First-principles data

Within PBE, WTiS2Te2 (P3m1) is found to have a DOS(E_F) of 0.442 states/eV per atom.
Within r2SCAN+rVV10, Tl3LiCl6 (P21/c) is found to have an enthalpy of formation of -1.31 eV atom⁻¹.
Within r2SCAN, CaMgCd (P4/nmm) is found to have an enthalpy of formation of -0.26 eV atom⁻¹.
vanadium antimonate (VSbO4) (C2/c) was studied in r2SCAN, where its crystal density equals 4.94 g/cm3 and its cohesive energy of the solid equals 5.11 eV atom⁻¹. When VSbO4 (P42/mnm) is measured, the density is 5980 kg/m³.
Within LDA, MgO (Fm-3m) is found to have a V/N of 9.2 Å³/atom. When it is measured, the volume is 9.34 Å³/atom (diffraction).
AlCuTi (P3m1) was studied in PBEsol, where its C44 equals 43.33 GPa, its Hill-averaged Poisson ratio equals 0.322, its polycrystalline P-wave velocity equals 5.770 km/s, its transverse wave speed c_T in a polycrystalline solid equals 2.954 km/s and its Debye characteristic temperature from elastic data equals 404.9 K.
Within r2SCAN, rutile iron(II) fluoride is found to have a calculated electronic band gap of 1.28 eV.
Within LDA, SnGeSi4 (I-4m2) is found to have a lowest zone-centre optic mode frequency (negative when imaginary) of 82.04 cm-1.
A free-standing 2D crystal of ordered GaTe0.5Se0.5 (uniaxial strain of +1.5% parallel to the shortest primitive vector) was studied in PBEsol, where its calculated electronic band gap equals 1.10 eV.
Be2BaP2 (Pnma) was studied in PBE, where its V/N equals 17.9 Å³/atom.
Within PBEsol, Zn4Li4PN3 (P-43m) is found to have a calculated electronic band gap of 0.00 eV.
PdRb2C2 (P-3m1) was studied in PET-OMAD-S (machine-learned potential), where its V/N equals 25.8 Å³/atom. Experimentally, it has a volume of 26.30 Å³/atom (diffraction).
Within r2SCAN+rVV10, SbF3 (P63) is found to have an enthalpy of formation of -2.47 eV atom⁻¹. When SbF3 (orthorhombic, Ama2) is measured, the formation enthalpy is -915.5 kJ/mol (298 K).
SnAuPd (I4/mmm) was studied in PET-OMAD-S (machine-learned potential) (remark: without LO-TO splitting), where its highest phonon wavenumber at q = 0 (without LO–TO splitting) equals 166 cm-1.
Within PBEsol, Al2GaPAs2 (Cm) is found to have a lattice parameter a of 13.14 angstrom, a lattice parameter b of 3.964 angstrom, a lattice parameter c of 5.600 angstrom, a crystal density of 3.833 g/cm3, an average nearest-neighbor distance of 2.397 angstrom and a conventional-cell β of 115.2 degrees.
Al3NiPt (P3m1) was studied in PBEsol, where its lowest zone-centre optic mode frequency (negative when imaginary) equals 148.9 cm-1, its ab-plane electron-phonon resistivity at room temperature equals 5.139 μΩ·cm, its ρ_ph(300 K) along c equals 7.852 μΩ·cm, its electron-phonon coupling parameter equals 0.152 and its electron mean free path (EMFP) at room temperature equals 28.95 nm.